Crystal; Symmetry; System; Method; Remark; Result; lab value
Cu₂CdGeTe₄; I4̄2m; antimony substitutional on germanium; r2SCAN+rVV10 with HSE06 band edges; -; "transition level above valence band (+1/0) 0.48 eV; transition level below conduction band (+1/0) 0.20 eV"; -
Ba₂SrLa₃N₃O₃; Cm; -; LDA; doubtful: it includes the strain energy of another functional's geometry; energy of mixing from BaLaNO and SrLaNO in the R3m structure 3.504 meV/atom; -
C30H18N4O6; P1; -; r2SCAN+rVV10; -; "electron density of states mass 5.7 m_e; effective density of conduction states at 300 K 3.4e+20 per cm³; distance to the next conduction band 0.11 eV; hole mass 43 m_e; hole density of states mass 14 m_e; effective density of valence states at 300 K 1.3e+21 per cm³"; -
alpha-ZnP2; P43212; -1.5% uniaxial strain along [001]; HISS; -; calculated band gap 2.4 eV; unstrained ZnP2 (P41212): band gap = 2.18 eV (single crystal, 293 K)
ZrNbC₂; P4/nmm; -; phonons alone in PBEsol, at 300 K; -; mean free path of electrons at 300 K 3.8 nm; -
SrNi₂Al₅; Immm; -; r²SCAN; -; "plasma frequency 4.63 eV; rms Fermi velocity 6.65 ×10⁵ m/s; resistivity times mean free path 16.6 ×10⁻¹⁶ Ω m²; lowest plasma frequency 4.07 eV; highest plasma frequency 5.41 eV; resistivity times mean free path along best axis 12.9 ×10⁻¹⁶ Ω m²"; -
HfSiC2; Cm; -; r2SCAN-L; doubtful; hole mass (harmonic mean over directions) 1.401 m_e; -
CuMg2AlSe4; I-42m; Al vacancy; HSE06; -; "transition level above valence band (-2/-3) 1.93 eV; transition level below conduction band (-2/-3) 0.79 eV"; -